Calculated properties

Experimentally, ZnO (P63mc) at ambient pressure has a volume of 11.90 Å³/atom (298 K, diffraction). Calculations on zinc-blende ZnO (at 5 GPa) with DFT-PBEsol yield a mean atomic volume of 11.4 Å³/atom.
In the lab, unstrained WC (P-6m2) shows a resistivity of 19 μΩ cm. Calculations on hexagonal tungsten carbide [P-6m2] (+0.75% biaxial strain in the (10-10) plane) with DFT-PBEsol yield an electrical resistivity at 300 K of 11.7 μΩ-cm.
With VASP (PBEsol with hybrid band edges), we obtain for Si, doped with 10^19.3 cm⁻³ Ga, grown at 900 °C a log10 hole carrier concentration (cm-3) of 19.30 and a log10 of the compensating charge density in cm⁻³ of 13.92.
Calculations on rock-salt SrSe [Fm-3m] (at 4 GPa) with DFT-PBEsol yield a νH of 0.271, a longitudinal wave speed cL in a polycrystal of 4.628 km/s, a polycrystalline transverse sound velocity of 2.596 km/s and a Debye temperature ΘD from the average sound velocity of 284.9 K.
Calculations on CuFeVO5 [C2/c] with r2SCAN+U yield a largest site-resolved magnetic moment of 3.97 μB, a magnetization of 0.00 T and an E(lowest non-FM order) − E(FM) of -71 meV per magnetic atom.
Calculations on AlBP2 [R3m] with DFT-PBE yield a mean atomic volume of 16.4 Å³/atom.
With DFT-r2SCAN, we obtain for NaSrCu2P2 [P-3m1] a mass density of 4.24 g/cm³, a formation energy with respect to competing phases of 20 meV per atom, an E_coh of 3.57 eV atom⁻¹ and a density of states at the Fermi level of 0.20 per eV per atom.
With G0W0@r2SCAN (with r2SCAN's spin-orbit coupling added), we obtain for Y(CO3)(OH) [Fdd2] a theoretical direct QP gap (G₀W₀+SOC) of 8.57 eV and a theoretical minimum direct gap minus fundamental gap from G0W0 with spin-orbit coupling of 0.09 eV.
Calculations on CsCdSb [P4/nmm] with DFT-r2SCAN yield a mass density of 5.47 g/cm³, a formation energy with respect to competing phases of -68 meV per atom, an E_coh of 1.96 eV atom⁻¹ and a density of states at the Fermi level of 0.10 per eV per atom.
Calculations on LiMgFeH7 [Pmn21] (compare: mixture) with RPBE against the same mixture yield a RPBE formation energy with respect to the mixture of competing phases of 57 meV per atom.
Calculations on LiCo2Mn3O8 [Cm] with DFT-r2SCAN yield a mass density of 5.00 g/cm³, a formation energy with respect to competing phases of 24 meV per atom and an E_coh of 4.96 eV atom⁻¹.
With DFT-r2SCAN, we obtain for BaCu2O2 [I41/amd] (-1.5% biaxial strain in the (100) plane) a hole conductivity effective mass (directional harmonic mean) of 0.890 mₑ, a strain energy of 3.835 meV per atom and an average of the two in-plane principal stresses (tension taken as positive) of -2.412 GPa.
Calculations on Co3Mn3W2O12 [P1] with r2SCAN+U (remark: the magnetic order is undecided) yield a largest site-resolved magnetic moment of 4.15 μB, a magnetization of 0.63 T and an E(lowest non-FM order) − E(FM) of -21 meV per magnetic atom.
In experiments on NaSH (R-3m), the formation enthalpy is -237.23 kJ/mol, or -0.81957 eV/atom (298 K). With DFT-r2SCAN, we obtain for sodium hydrosulfide (NaSH) [R3m] an E_f of -0.81 eV atom⁻¹.
With r2SCAN+rVV10, we obtain for Na2La2SnSe5 [C2/m] a mass density of 4.99 g/cm³, a formation energy with respect to competing phases of 17 meV per atom and an E_coh of 4.46 eV atom⁻¹.
As measured, unstrained BeO (bromellite, P63mc) has a highest zone-centre phonon of 1097 cm⁻¹ (Raman). Calculations on wurtzite beryllium oxide (+2% uniaxial strain along [11-20]) with DFT-PBEsol (remark: without LO-TO splitting) yield a highest optical phonon frequency at Γ of 863 cm⁻¹.
Calculations on a 2D sheet of Y2GeI2 [R-3m] (2 layers) with PBE+D3(BJ) yield a cleavage energy Ecl of 0.26 J/m2.
Calculations on antifluorite rubidium selenide [Fm-3m] (-2.25% biaxial strain in the (001) plane) with DFT-r2SCAN yield a me* of 0.33 mₑ.
With r2SCAN+rVV10, we obtain for CsNbBr3 [P-6m2] a mean atomic volume of 31.3 Å³/atom.
With PET-OMAD-S+D3(BJ) (machine-learned potential), we obtain for a 2D sheet of antimony tribromide (SbBr3) [R-3] (3 layers) a cleavage energy Ecl of 0.30 J/m2.
Calculations on elpasolite Cs2KAlF6 [Fm-3m] with the Bethe-Salpeter equation (on r2SCAN's bands) yield a lowest singlet exciton binding energy from the Bethe–Salpeter equation of 1.412 eV, a splitting between the lowest singlet and the lowest bright exciton of 251 meV, a total oscillator strength of the first bright excitonic transition of 16.92 per nm³, a lowest bright exciton oscillator strength for optimally polarised light of 16.9 per nm³ and an E(S1) − E(T1) of 239.2 meV.
Calculations on Zn2Al3Sb3Te2 [C2] with r2SCAN+rVV10 yield a mass density of 4.80 g/cm³, a formation energy with respect to competing phases of 28 meV per atom and an E_coh of 3.13 eV atom⁻¹.
With PET-MAD-S 1.6 (machine-learned potential), we obtain for Al2InGa3As6 [P31m] a mean atomic volume of 23.7 Å³/atom.
With DFT (LDA), we obtain for a 2D sheet of GeBi2Se2Te2 [R3m] (1 layer) a cleavage energy Ecl of 0.31 J/m2.
Calculations on CdHgTe2 [P-4m2] with DFT-PBEsol yield a min. optical phonon freq. at Γ (imag. as negative) of 25.57 cm⁻¹.
With DFT-r2SCAN, we obtain for Cs2Ge2O3 [I213] a mass density of 4.77 g/cm³, a formation energy with respect to competing phases of 62 meV per atom and an E_coh of 4.08 eV atom⁻¹.
With LDA (VWN), we obtain for cubic boron arsenide [F-43m] (+3% biaxial strain in the (001) plane) a hole conductivity effective mass (directional harmonic mean) of 0.213 mₑ.
With r2SCAN+rVV10, we obtain for NaBa2GdTe4 [I-42d] a theoretical minimum vertical gap between the valence and conduction bands of 1.82 eV.
Calculations on lithium triniobate (LiNb3O8) [P-62m] with HSE06, of the electrons alone, at long wavelengths yield a linear birefringence of 0.254 and a n of 2.411.
With DFT-HSE06, we obtain for Pb2(CN2)S [R-3m] a theoretical electronic band gap of 1.54 eV.
Calculations on 2H-LiTaS2 [P63/mmc] with DFT-r2SCAN yield a mass density of 6.65 g/cm³, a formation energy with respect to competing phases of 40 meV per atom and an E_coh of 5.27 eV atom⁻¹.
With DFT-PBE, we obtain for La2Sc3Ta4N11 [C2/m] (no spin) a mass density of 8.72 g/cm³, an E_coh of 7.02 eV atom⁻¹ and a density of states at the Fermi level of 0.14 per eV per atom.